Calculated properties

Pb2TiO4 (I4/mmm, No. 139)
functional: DFT (r2SCAN)
ΔEf: -2.08 eV/atom

Ni2SbPS6 (P31m, No. 157), isolated sheet, 1 monolayer
functional: rev-vdW-DF2
cleavage energy Ecl: 0.38 J/m^2

β-silicon nitride, ε = -1.5% along [0001], all other strain components zero
functional: DFT (PBE)
hole effective mass (harmonic mean over directions): 1.078 m0

Na4BeP2 (R-3m, No. 166)
functional: r²SCAN+rVV10
ΔEf: -0.50 eV/atom

NaCu4S4 (P-3m1), wavelength: 633, thickness: 10
functional: r²SCAN+rVV10
lowest plasma energy ħω_p over all polarisations: 0.27 eV
transparency bandwidth above the lowest plasmon energy: 0.63 eV
optical reflectance for 633 nm light: 14 %
−ε1/ε2 at 633 nm: 0.00
CIELAB L*: 51
a* (redness/greenness): -4

La5Pt3Al2 (I213, No. 199)
functional: a learned potential, quasi-harmonic to first order, on a structure that the potential relaxed and DFT didn't
orientationally averaged coefficient of linear thermal expansion α at 300 K from a machine-learned interatomic potential: 10.1 ×10⁻⁶ K⁻¹
average coefficient of linear thermal expansion between 300 and 1000 K from a machine-learned interatomic potential: 10.4 ×10⁻⁶ K⁻¹
average Grüneisen parameter at 300 K from a machine-learning potential: 1.46
thermal pressure coefficient αK_T at 300 K (MLIP): 2.28 MPa/K
αa(300 K) from a machine-learned interatomic potential: 10.1 ×10⁻⁶ K⁻¹
linear thermal expansion coefficient along the b axis at 300 K from a machine-learned potential: 10.1 ×10⁻⁶ K⁻¹

zinc blende copper(I) iodide
functional: DFT (PBEsol)
remark: without LO-TO splitting
ω_max(Γ): 147 cm-1
measured: highest zone-centre phonon = 133.3 cm⁻¹ (zinc blende (gamma), single crystal, 10 K, first-order Raman scattering)

RbLiTiO3 (Cmcm)
functional: DFT (PBEsol)
ρ_calc: 4.00 g cm⁻³

NaLiGeS3 (Cm, No. 8)
functional: r²SCAN+rVV10
ρ_calc: 2.41 g cm⁻³
cohesive energy of the solid: 3.64 eV/atom

CuTaO3 (R-3c, No. 167)
functional: DFT (r2SCAN)
ρ_calc: 8.83 g cm⁻³
energy relative to competing phases: 82 meV atom⁻¹
cohesive energy of the solid: 6.31 eV/atom

otavite (CdCO3) (R-3c), +1.5% uniaxial strain along [0001], other dimensions held
functional: hybrid DFT (HSE06)
calculated direct band gap: 5.580 eV

NaTa(BO3)2 (R-3, No. 148), temperature: 300
functional: DFT (r2SCAN)
r2SCAN Boltzmann-transport lattice thermal conductivity κl along the best-conducting direction at 300 K: 8.51 W/m·K
minimum over directions of the r2SCAN lattice thermal conductivity (LTC) at 300 K: 2.19 W/m·K
ratio of the largest to the smallest principal lattice thermal conductivity at 300 K calculated with r2SCAN: 3.9
average lattice thermal conductivity κL at 300 K without isotope scattering (Boltzmann transport equation, r2SCAN): 6.47 W/m·K
average frequency-normalised phonon broadening at 300 K at the r2SCAN level: 2.3 %
relative coherence contribution to the lattice thermal conductivity at 300 K (BTE, r2SCAN): 3 %